Computed values

formula; space group; case; measured; theory; remark; result
VO2 (vanadium(IV) oxide); Pca2_1, no. 29; transition: Curie; -; r2SCAN+U fit to orders, Monte Carlo; -; Curie temperature from exchange parameters fitted to energies of magnetic configurations 247 K
Hf3Co4Si4; Immm, no. 71; -; -; r2SCAN meta-GGA; -; net magnetization 0.17 Bohr magnetons per atom
TiCuBe2; Fm-3m, no. 225; -; -; r2SCAN+rVV10; the magnetic order is undecided; "maximum local moment m_max 0.25 μ_B; μ_0M_s 0.00 T; magnitude of the spin polarization at the Fermi level 0.0 %; energy advantage of parallel spin alignment over the best alternative arrangement -2 meV per magnetic atom"
CaZr2N3; Immm; -; -; DFT (PBEsol); -; "ρ 5.92 g/cm3; DOS at the Fermi level 0.21 per eV per atom"
Li5MnN4; P-4m2; -; -; r2SCAN meta-GGA; -; average volume per atom 9.8 Å^3/atom
Si2ON2 (disilicon dinitride oxide); R3, no. 146; -; Si2ON2 (Cmc21): volume = 11.82 Å³/atom (diffraction); r2SCAN meta-GGA; -; average volume per atom 16.5 Å^3/atom
ZrPtGe; F-43m, no. 216; -; -; DFT (PBEsol); without LO-TO splitting; top zone-centre optical mode 213 cm^-1
CeIr5Si2; Immm, no. 71; -; -; r2SCAN meta-GGA; -; "ρ 15.11 g/cm3; ΔE vs. competing phases -7 meV per atom; E_coh 6.89 eV atom⁻¹; DOS at the Fermi level 0.63 per eV per atom"
LiAuTe; Cmcm, no. 63; -; -; HSE06 hybrid DFT; -; εs 10.5
Co2PdPtNi2; P3m1; 1 + 1 superlattice; -; EAM (force field); -; "arithmetic mean of the Voigt and Reuss shear moduli 57.03 GPa; Hill-averaged Young's modulus 154.2 GPa; elastic stiffness coefficient c11 271.9 GPa; elastic stiffness coefficient c12 138.8 GPa; elastic stiffness coefficient c13 117.0 GPa; elastic stiffness coefficient c33 275.6 GPa"
rock-salt calcium monoselenide; Fm-3m, no. 225; -2% biaxial strain in the (001) plane; -; DFT (PBEsol); -; "hole eff. mass (directional harmonic avg.) 0.367 m0; strain energy 9.168 meV per atom; mean in-plane normal stress in the tension-positive convention -3.005 GPa"
Tl2Ba3I8; C2, no. 5; -; -; r2SCAN+rVV10; -; ΔE vs. competing phases 34 meV per atom
BaTiF6 (barium fluorotitanate); R-3m, no. 166; -; -; r2SCAN+rVV10; -; "ρ 4.43 g/cm3; ΔE vs. competing phases -99 meV per atom; E_coh 5.57 eV atom⁻¹"
HgMnBr4; R-3m, no. 166; -; -; r2SCAN+U+rVV10; -; average volume per atom 28.2 Å^3/atom
1T-palladium ditelluride; -; at 3 GPa; PdTe2 (C6, P-3m1) at ambient pressure: band gap = 0 eV (a metal, no gap); DFT (PBE); -; calculated energy band gap 0.00 eV
ZnTe, doped with 10^17 cm⁻³ P, grown at 700 °C with anion share 0.1; -; -; -; VASP (PBEsol); -; "log₁₀(p/cm⁻³) 17.38; acceptor ionization energy EA 0.0447 eV; decimal logarithm of the compensation charge density in cm⁻³ 12.12; μ − μ_sat -1.06 eV"
SrCaLa; P-3m1, no. 164; -; -; r2SCAN meta-GGA; -; "maximum local moment m_max 0.25 μ_B; μ_0M_s 0.04 T; magnitude of the spin polarization at the Fermi level 51 %"
ordered Sc0.75Al0.25N; C2/m, no. 12; -; -; r2SCAN meta-GGA; -; lowest q = 0 optical phonon frequency ν_opt (minus sign if imaginary) 192.4 cm^-1
ordered AlP0.5Sb0.5; P-4m2, no. 115; -; -; DFT-LDA; -; average volume per atom 24.1 Å^3/atom
Li3YSc2Si3; Amm2, no. 38; -; -; DFT (PBE); -; average volume per atom 18.0 Å^3/atom
In2AlN2As; I-4m2; -; -; DFT (PBEsol); -; E_form -0.28 eV atom⁻¹
calcite-type aluminium orthoborate; -; -; -; PET-OMat-S (machine-learned potential); -; "elastic stiffness coefficient c44 92.98 GPa; Hill-averaged Poisson ratio 0.240; longitudinal sound velocity vl (polycrystalline) 10.24 km/s; transverse elastic wave velocity in the polycrystal 5.990 km/s; Debye temperature from elastic wave velocities 983.0 K"
rock-salt barium monosulfide; -; +1.5% biaxial strain in the (111) plane; -; GLLB-SC; -; hole eff. mass (directional harmonic avg.) 0.728 m0
alpha-zirconium nitride bromide; -; -; -; optB86b-vdW; -; "layer exfoliation energy 16.4 meV/Å²; depth of the freestanding layer's conduction band minimum below the vacuum level 4.71 eV"